Formula	Symmetry	System	Theory	Remark	Result	experimental value
Cu2ZnGeSe4	I-4	-	HSE06+D3	-	calculated bandgap 1.31 eV	band gap = 1.38 eV (powder, diffuse reflectance)
monoclinic Zr4Ta2C5	C2/m, monoclinic	-	DFT-r2SCAN	-	Fermi-level DOS including spin-orbit effects 0.25 per eV per atom; cohesive energy per atom with spin-orbit coupling (SOC) 7.78 eV per atom	-
sanbornite (barium disilicate)	-	-	HSEsol	-	calculated lowest direct bandgap 6.75 eV	-
triclinic Zn2In2GaGe	P1, triclinic	biaxially strained by +1.6% in the (001) plane	PET-MAD-S 1.6 (machine-learned potential)	doubtful	mean atomic volume 20.4 Å3/atom	-